DFT-r2SCAN predicts that Ga₃Sc₇N₂ in Cmmm has an E above hull of 53 meV/atom, a cohesive energy of 4.99 eV atom⁻¹, a density of states at the Fermi level of 0.41 per eV per atom, an unrenormalised electronic heat capacity coefficient of 11.6 mJ/(mol K²) and a ρ of 4.44 g cm⁻³.
DFT-r2SCAN gives RhPtGe2 in Pmc21 an E above hull of 0.0 meV/atom, a cohesive energy of 5.28 eV atom⁻¹, a density of states at the Fermi level of 0.16 per eV per atom, an unrenormalised electronic heat capacity coefficient of 1.52 mJ/(mol K²), a ρ of 11.7 g cm⁻³ and a heat of formation with spin-orbit effects included of -0.548 eV atom⁻¹.
DFT-r2SCAN predicts that CuNi₃Cr in C2/c has an E above hull of 67 meV/atom, a cohesive energy of 4.20 eV atom⁻¹, a density of states at the Fermi level of 0.75 per eV per atom, an unrenormalised electronic heat capacity coefficient of 8.80 mJ/(mol K²) and a ρ of 8.71 g cm⁻³.
r2SCAN+rVV10 gives NbS₂ in R3̄m an E above hull of 72 meV/atom, a cohesive energy of 5.46 eV atom⁻¹, a density of states at the Fermi level of 0.63 per eV per atom, an unrenormalised electronic heat capacity coefficient of 4.44 mJ/(mol K²) and a ρ of 4.08 g cm⁻³. Measurements on NbS2 (2H, P63/mmc) find a Sommerfeld coefficient of 18 mJ/(mol K²) (approximate value). Measurements on NbS2 (phase not stated) find a cohesive energy of 5.68 eV per atom and a density of 4.4 g/cm³.
DFT-r2SCAN gives Ag₂Ca₂Sr in I4/mmm an E above hull of 83 meV/atom, a cohesive energy of 2.52 eV atom⁻¹, a density of states at the Fermi level of 0.62 per eV per atom, an unrenormalised electronic heat capacity coefficient of 7.30 mJ/(mol K²) and a ρ of 4.00 g cm⁻³.
DFT-r2SCAN gives In₃Ag₄Sr₂ in Cmce an E above hull of 64 meV/atom, a cohesive energy of 2.78 eV atom⁻¹, a density of states at the Fermi level of 0.40 per eV per atom, an unrenormalised electronic heat capacity coefficient of 8.55 mJ/(mol K²) and a ρ of 7.17 g cm⁻³.
DFT-r2SCAN predicts that Au₃PdCa₄ in I4/mmm has an E above hull of 37 meV/atom, a cohesive energy of 3.62 eV atom⁻¹, a density of states at the Fermi level of 0.60 per eV per atom, an unrenormalised electronic heat capacity coefficient of 11.36 mJ/(mol K²), a ρ of 7.74 g cm⁻³ and a heat of formation with spin-orbit effects included of -0.784 eV atom⁻¹.
DFT-r2SCAN predicts that SnCo₄Sc in F4̄3m has an E above hull of 56 meV/atom, a cohesive energy of 4.55 eV atom⁻¹, a density of states at the Fermi level of 0.94 per eV per atom, an unrenormalised electronic heat capacity coefficient of 13.38 mJ/(mol K²), a ρ of 7.96 g cm⁻³ and a heat of formation with spin-orbit effects included of -0.186 eV atom⁻¹.
DFT-r2SCAN predicts that AuNb₄ in Fmmm has an E above hull of 35 meV/atom, a cohesive energy of 5.91 eV atom⁻¹, a density of states at the Fermi level of 0.89 per eV per atom, an unrenormalised electronic heat capacity coefficient of 10.45 mJ/(mol K²), a ρ of 10.62 g cm⁻³ and a heat of formation with spin-orbit effects included of -0.093 eV atom⁻¹.
DFT-r2SCAN predicts that In₂Nb₃TiC₂ in P3m1 has an E above hull of 0.0 meV/atom, a cohesive energy of 6.10 eV atom⁻¹, a density of states at the Fermi level of 0.32 per eV per atom, an unrenormalised electronic heat capacity coefficient of 6.00 mJ/(mol K²) and a ρ of 7.73 g cm⁻³.
DFT-r2SCAN gives InCa₂N in Cmcm an E above hull of 0.0 meV/atom, a cohesive energy of 3.68 eV atom⁻¹, a density of states at the Fermi level of 0.28 per eV per atom, an unrenormalised electronic heat capacity coefficient of 2.64 mJ/(mol K²) and a ρ of 3.95 g cm⁻³. Experiment gives it a Sommerfeld coefficient of 4.24 mJ/(mol K²) (below 1.2 K, from the heat capacity, on a polycrystal). Experiment gives InCa2N (orthorhombic) a density of 3.915 g/cm³ (single crystal, 160 K, X-ray density from lattice parameters).
DFT-r2SCAN predicts that Hf₂YP₃ in Immm has an E above hull of 60 meV/atom, a cohesive energy of 6.02 eV atom⁻¹, a density of states at the Fermi level of 0.32 per eV per atom, an unrenormalised electronic heat capacity coefficient of 4.50 mJ/(mol K²), a ρ of 7.75 g cm⁻³ and a heat of formation with spin-orbit effects included of -1.518 eV atom⁻¹.
DFT-r2SCAN gives CuPd₆V₂ in Fmmm an E above hull of 13 meV/atom, a cohesive energy of 4.45 eV atom⁻¹, a density of states at the Fermi level of 0.61 per eV per atom, an unrenormalised electronic heat capacity coefficient of 12.96 mJ/(mol K²) and a ρ of 10.4 g cm⁻³.
DFT-r2SCAN gives ScTe in P6₃/mmc an E above hull of 19 meV/atom, a cohesive energy of 4.47 eV atom⁻¹, a density of states at the Fermi level of 0.59 per eV per atom, an unrenormalised electronic heat capacity coefficient of 2.76 mJ/(mol K²), a ρ of 5.64 g cm⁻³ and a heat of formation with spin-orbit effects included of -1.313 eV atom⁻¹. In experiments on ScTe (hexagonal, P63/mmc), the density is 5.65 g/cm³ (298 K).
DFT-r2SCAN predicts that AgMgLa in P6̄m2 has an E above hull of 78 meV/atom, a cohesive energy of 3.03 eV atom⁻¹, a density of states at the Fermi level of 0.60 per eV per atom, an unrenormalised electronic heat capacity coefficient of 4.26 mJ/(mol K²) and a ρ of 5.80 g cm⁻³.
DFT-r2SCAN gives Sn₆SrBa in R3̄m an E above hull of 69 meV/atom, a cohesive energy of 3.34 eV atom⁻¹, a density of states at the Fermi level of 0.46 per eV per atom, an unrenormalised electronic heat capacity coefficient of 8.72 mJ/(mol K²), a ρ of 6.32 g cm⁻³ and a heat of formation with spin-orbit effects included of -0.420 eV atom⁻¹.
DFT-r2SCAN gives AlRh₆Mn₅ in Immm an E above hull of 1 meV/atom, a cohesive energy of 4.93 eV atom⁻¹, a density of states at the Fermi level of 0.47 per eV per atom, an unrenormalised electronic heat capacity coefficient of 13.2 mJ/(mol K²) and a ρ of 9.18 g cm⁻³.
DFT-r2SCAN predicts that NiZrSi₂ in Immm has an E above hull of 43 meV/atom, a cohesive energy of 5.66 eV atom⁻¹, a density of states at the Fermi level of 0.28 per eV per atom, an unrenormalised electronic heat capacity coefficient of 2.68 mJ/(mol K²) and a ρ of 5.83 g cm⁻³.
DFT-r2SCAN gives Rh₂MoV in Cmmm an E above hull of 43 meV/atom, a cohesive energy of 5.58 eV atom⁻¹, a density of states at the Fermi level of 0.80 per eV per atom, an unrenormalised electronic heat capacity coefficient of 7.56 mJ/(mol K²) and a ρ of 10.47 g cm⁻³.
DFT-r2SCAN predicts that La3YAl4 in P4/mmm has an E above hull of 72 meV/atom, a cohesive energy of 4.18 eV atom⁻¹, a density of states at the Fermi level of 0.29 per eV per atom, an unrenormalised electronic heat capacity coefficient of 5.52 mJ/(mol K²) and a ρ of 4.79 g cm⁻³.
DFT-r2SCAN predicts that Al₉HfLi₂ in P4/mmm has an E above hull of 4 meV/atom, a cohesive energy of 3.69 eV atom⁻¹, a density of states at the Fermi level of 0.29 per eV per atom, an unrenormalised electronic heat capacity coefficient of 8.3 mJ/(mol K²), a ρ of 3.71 g cm⁻³ and a heat of formation with spin-orbit effects included of -0.206 eV atom⁻¹.
DFT-r2SCAN gives ScPt9In2 in P4/mmm an E above hull of 1 meV/atom, a cohesive energy of 5.67 eV atom⁻¹, a density of states at the Fermi level of 0.72 per eV per atom, an unrenormalised electronic heat capacity coefficient of 20.3 mJ/(mol K²), a ρ of 17.53 g cm⁻³ and a heat of formation with spin-orbit effects included of -0.638 eV atom⁻¹.
DFT-r2SCAN predicts that Pd₄Ba₂GeSb₃ in P4̄m2 has an E above hull of 16 meV/atom, a cohesive energy of 4.02 eV atom⁻¹, a density of states at the Fermi level of 0.52 per eV per atom, an unrenormalised electronic heat capacity coefficient of 12.4 mJ/(mol K²), a ρ of 7.97 g cm⁻³ and a heat of formation with spin-orbit effects included of -0.816 eV atom⁻¹.
DFT-r2SCAN predicts that AlIn₃Nb₁₂ in Pmmm has an E above hull of 33 meV/atom, a cohesive energy of 5.59 eV atom⁻¹, a density of states at the Fermi level of 1.39 per eV per atom, an unrenormalised electronic heat capacity coefficient of 52.6 mJ/(mol K²) and a ρ of 8.39 g cm⁻³.
DFT-r2SCAN predicts that Cu8Au2Ga in P-1 has an E above hull of 18 meV/atom, a cohesive energy of 3.76 eV atom⁻¹, a density of states at the Fermi level of 0.29 per eV per atom, an unrenormalised electronic heat capacity coefficient of 7.5 mJ/(mol K²), a ρ of 11.36 g cm⁻³ and a heat of formation with spin-orbit effects included of -0.057 eV atom⁻¹.
DFT-r2SCAN gives CaYCu2Ge2 in P-3m1 an E above hull of 0.0 meV/atom, a cohesive energy of 4.27 eV atom⁻¹, a density of states at the Fermi level of 0.35 per eV per atom, an unrenormalised electronic heat capacity coefficient of 4.92 mJ/(mol K²) and a ρ of 5.57 g cm⁻³.
r2SCAN+rVV10 predicts that FrCuCmS₃ in Cmcm has an E above hull of 17 meV/atom, a density of states at the Fermi level of 0.51 per eV per atom, an unrenormalised electronic heat capacity coefficient of 1.46 ×10⁻⁴ k_B/K per atom, a ρ of 6.46 g cm⁻³, a total magnetic moment of 6 μB per formula unit and a heat of formation with spin-orbit effects included of -1.432 eV atom⁻¹.
r2SCAN+rVV10 predicts that Sr6As2PTe in P21/c has an E above hull of 132 meV/atom, a cohesive energy of 3.67 eV atom⁻¹, a density of states at the Fermi level of 0.14 per eV per atom, an unrenormalised electronic heat capacity coefficient of 3.3 mJ/(mol K²), a ρ of 3.88 g cm⁻³ and a heat of formation with spin-orbit effects included of -1.289 eV atom⁻¹.
DFT-r2SCAN predicts that InNb₄C₂S in P6̄m2 has an E above hull of 3 meV/atom, a cohesive energy of 6.53 eV atom⁻¹, a density of states at the Fermi level of 0.35 per eV per atom, an unrenormalised electronic heat capacity coefficient of 6.56 mJ/(mol K²) and a ρ of 7.60 g cm⁻³.
r2SCAN+rVV10 gives La₇BCl₁₂ in R3̄ an E above hull of 64 meV/atom, a cohesive energy of 4.88 eV atom⁻¹, a density of states at the Fermi level of 0.23 per eV per atom, an unrenormalised electronic heat capacity coefficient of 10.8 mJ/(mol K²) and a ρ of 3.85 g cm⁻³.
DFT-r2SCAN predicts that GaSc₃Te₂ in C2/m has an E above hull of 48 meV/atom, a cohesive energy of 4.34 eV atom⁻¹, a density of states at the Fermi level of 0.21 per eV per atom, an unrenormalised electronic heat capacity coefficient of 2.94 mJ/(mol K²), a ρ of 5.24 g cm⁻³ and a heat of formation with spin-orbit effects included of -1.088 eV atom⁻¹.
DFT-r2SCAN predicts that DyCuAs2 in P4/nmm has an E above hull of 0.0 meV/atom, a density of states at the Fermi level of 0.21 per eV per atom, an unrenormalised electronic heat capacity coefficient of 1.92 mJ/(mol K²) and a ρ of 8.41 g cm⁻³.